DFT results

Within r2SCAN+U, PdCrF6 [R-3] is found to have a shear modulus of 33.7 GPa, a Young's modulus of 82.8 GPa, a Poisson ratio of 0.23, a density of 4.73 g/cm³, a hydrostatic bulk modulus of 48.2 GPa and a universal anisotropy index of 2.5. Within r2SCAN+rVV10, Li2PbPaCl8 [P-1] is found to have an energy of formation of -1.97 eV/atom. Cu3TiTa3O11 [C2] was studied in r2SCAN, where its net moment equals 0.00 μB/atom. Within r2SCAN+rVV10, an Ag(100)/hexagonal YSi2(10-10) junction, fit 2 is found to have a work of separation of 2.39 J/m², a shortest distance across of 2.54 Å and a contact potential of -0.238 eV. AgCu2CoF8 [P1] was studied in r2SCAN+U+rVV10, where its elastic constant (C44) equals 32.8 GPa, its elastic constant (C55) equals 35.0 GPa, its elastic constant (C66) equals 27.4 GPa, its elastic constant (C14) equals 2.4 GPa, its elastic constant (C15) equals 28.3 GPa and its elastic constant (C16) equals -1.8 GPa. Ce_Hf in amorphous Al25Hf12.5O62.5 (at.%) was studied in HSE06 (remark: this method missed its lab check; a learned potential made the glass), where its standard deviation over sites of the vertical level above valence band (charge +1 to 0) equals 0.13 eV, its standard deviation over sites of the vertical level above valence band (charge 0 to -1) equals 0.45 eV and its standard deviation over sites of the vertical level above valence band (charge -1 to 0) equals 0.47 eV. Within r2SCAN+rVV10, KAuCl4 [P2_1/c] is found to have an elastic constant (C44) of 5.3 GPa, an elastic constant (C55) of 4.9 GPa, an elastic constant (C66) of 8.3 GPa, an elastic constant (C15) of -0.7 GPa, an elastic constant (C25) of -0.8 GPa and an elastic constant (C35) of 2.6 GPa. Within r2SCAN, Mg3TiNi2 [Fd-3m] is found to have an interband ε2 (0.5 eV) of 50, an interband ε2 (0.75 eV) of 36, an interband ε2 (1 eV) of 28, an interband ε2 (1.25 eV) of 36, an interband ε2 (1.5 eV) of 31 and an interband ε2 (2 eV) of 28. Fr4I3Cl [Cmmm] was studied in r2SCAN+rVV10, where its mean Bader basin volume (Fr) equals 47.3 Å³, its mean Bader basin volume (I) equals 62.7 Å³ and its mean Bader basin volume (Cl) equals 43.2 Å³. Within r2SCAN, Ta12NbO33 [C2] is found to have a hydrostatic bulk modulus of 187 GPa. La3Ga5SnO14 [P321] was studied in r2SCAN+rVV10, where its calculated smallest direct gap equals 4.152 eV. When La3Ga5SnO14 (P321) is measured, the band gap is 4.6 eV (langasite family). Ba3Ti2MoO9 [P-3m1] was studied in PBEsol+DMFT, where its largest lasting moment of a d shell in the paramagnet equals 1.489 μB and its largest instantaneous moment of a d shell equals 2.038 μB. SrMg2BiSb [P3m1] (at a temperature of 600 K) was studied in r2SCAN+rVV10, where its frequency below which heat is carried in 100 nm grains (50%) equals 50 cm-1 and its frequency below which heat is carried in 100 nm grains (90%) equals 91 cm-1. Within r2SCAN, Zr2V3Pt [P6_3/mmc] is found to have a states at the Fermi level per eV per atom of its element (Zr 4d) of 0.55, a states at the Fermi level per eV per atom of its element (V 3d) of 0.85 and a states at the Fermi level per eV per atom of its element (Pt 5d) of 0.23. Ag8SiS6 [Pna21] was studied in r2SCAN shifted to the HSE06 gap, where its refractive index at long wavelengths equals 2.69, its electronic permittivity equals 7.23, its refractive index at 589 nm equals 3.01, its birefringence at long wavelengths equals 0.042, its birefringence at 589 nm equals 0.040 and its onset of direct absorption at 1 per μm equals 1.83 eV. rutile-type ZrO2 was studied in HSE06, where its calculated least direct gap equals 5.23 eV. In the lab, ZrO2 (monoclinic, P21/c) shows a smallest direct gap of 5.3 eV (electron energy loss spectroscopy).